1. zinc-blende GaP, Si-O pair (SiGa–OP): HSE06 (remark: O_P–Si_Ga(-2) has rearranged away from the named sites; shallow levels aren't counted) most negative thermodynamically stable charge state -2 e
2. LaAuSi (No. 71): r2SCAN optical dielectric constant (real part, 633 nm) 2.7, imaginary part of the dielectric function at 633 nm 13
3. Ra3(AsO4)2 (R-3m): r2SCAN average electron effective mass 0.35 mₑ
4. PtSi/In2AsP(001) Schottky junction: r2SCAN interface energy per unit area 0.69 J/m2
5. (010)-oriented Ba3P3N7 surface (No. 13), 2 Ba termination above N: r2SCAN isotropic part of the surface stress tensor (positive for tension) 0.9 N/m
6. Zn3O2Se (No. 29): r2SCAN+rVV10 calculated minimum direct band gap 0.95 eV
7. Li2ZrGeTe4 (No. 10): r2SCAN+rVV10 L* value 66, CIE 1976 a* coordinate 8, b* -3, chroma C* 9
8. lammerite (Cu3(AsO4)2) (No. 14): HSE06 calculated band gap E_g 3.87 eV
9. SmCrS3 (No. 62): r2SCAN ⟨V_Bader⟩(Sm) 16.9 Å³, ⟨V_Bader⟩(Cr) 9.6 Å³, ⟨V_Bader⟩(S) 22.4 Å³
10. ScRhAu2 (No. 123): HSE06 calculated band gap E_g 0.00 eV
11. V2GeN (No. 194): r2SCAN+DMFT at 600 K with a fixed double counting, paramagnetic band gap of the paramagnetic state from DMFT 0.0 eV, mass enhancement m*/m from DFT+DMFT 1.30, Sommerfeld coefficient γ per formula unit from DMFT 12.0 mJ/(mol K²), largest DMFT instantaneous local moment m_inst along the spin quantisation axis 1.82 μ_B, largest long-lived local moment along one axis in paramagnetic DMFT 0.30 μ_B; vs experiment: band gap 0 eV (metallic, no gap)
12. AuRhO2 (No. 194), temp. 300 K: r2SCAN frequency at 50% cumulative lattice thermal conductivity for 100 nm grains 156 cm-1, frequency at 90% cumulative lattice thermal conductivity for 100 nm grains 264 cm-1
13. Pt4Ni3Al2 (No. 12): r2SCAN lattice parameter a 8.059 Å, b 3.853 Å, unit-cell parameter c 7.906 Å
14. Cmcm Fe3Al2Si4(001) grown on P6_3/mmc Ta2AlC(0001): r2SCAN+rVV10 ideal work of separation 4.69 J/m2, d_min (film–substrate) 2.47 Å, contact potential difference -1.18 eV
15. NaHg2GaO4 (No. 121): LDA volume 14.8 Å^3/atom
16. PtSi2As4 (No. 146): r2SCAN+rVV10 volume 20.8 Å^3/atom
17. Ir6Ge (No. 139): r2SCAN total magnetic moment per atom 0.00 Bohr magnetons per atom
18. NiPt3As8 (R-3): SevenNet-l3i5 (machine-learned potential) G_Hill 46.15 GPa, Young's modulus (Voigt–Reuss–Hill average) 124.0 GPa, highest zone-center phonon frequency of the computed cell 234.5 cm-1, mixing energy relative to PtAs2 and NiAs2 in the Pa-3 structure 4.587 meV atom⁻¹, VRH Poisson's ratio 0.343, polycrystalline longitudinal elastic wave velocity v_l 4.505 km/s
19. RbLi2IBr2 (P21/m): r2SCAN+rVV10 ⟨V_Bader⟩(Rb) 30.9 Å³, ⟨V_Bader⟩(Li) 3.8 Å³, ⟨V_Bader⟩(I) 57.2 Å³, ⟨V_Bader⟩(Br) 44.6 Å³
20. Ba6OSe3S2 (No. 12): r2SCAN+rVV10 Pugh's ratio B/G 1.87, longitudinal acoustic velocity 3.96 km/s, transverse elastic wave velocity v_t 2.21 km/s, v_m 2.46 km/s, Debye temperature θ_D 230 K, minimum lattice thermal conductivity κ_min 0.46 W m⁻¹ K⁻¹
21. Ag3VS4 (No. 15): r2SCAN energy above hull (E_hull) 67 meV atom⁻¹, cohesion energy 3.57 eV per atom, calculated density 4.71 g/cc
22. TiCl4·5H2O (No. 15): r2SCAN+rVV10 shifted to the HSE06 gap E_onset (direct absorption, α = 1/μm) 3.90 eV, calculated energy difference ΔE (absorption onset minus band gap) 0.09 eV, E_onset (direct absorption, α = 10/μm) 4.02 eV, 589 nm absorption coefficient due to k-conserving transitions 0.00 per μm, ideal PCE at 0.5 μm absorber thickness (direct transitions only) 0.1 %
23. SrMg2In (No. 129): r2SCAN ⟨V_Bader⟩(Sr) 22.7 Å³, ⟨V_Bader⟩(Mg) 21.3 Å³, ⟨V_Bader⟩(In) 54.8 Å³
24. La6CTe5 (No. 12): r2SCAN+rVV10 reflectance at a wavelength of 450 nm 27 %, reflectance at a wavelength of 550 nm 20 %, reflectance at a wavelength of 633 nm 21 %, reflectance at a wavelength of 650 nm 20 %